crystal  space group  system  method  result  lab value
CuTi5Sb2  I4/mcm  -  r²SCAN  one-dimensional r.m.s. amplitude of vibration of titanium atoms at 0 K 0.045 Å; one-dimensional r.m.s. amplitude of vibration of copper atoms at 0 K 0.043 Å; one-dimensional r.m.s. amplitude of vibration of antimony atoms at 0 K 0.035 Å  -
CuRh3Sc4  P4/mmm  -  r²SCAN  bulk elastic modulus 132 GPa  -
PdNiCo4Y6  I4/mmm  +1.2% uniaxial strain along [100]  PET-OMat-S (machine-learned potential)  strain energy Es 0.781 meV/atom; uniaxial stress (+ tensile, − compressive) 1.071 GPa  -
rubidium hexafluorozirconate (Rb2ZrF6)  P-3m1  -  PBE+D3  a-axis length 6.181 Å; c 4.844 Å  a = 6.16, c = 4.82 Å (diffraction)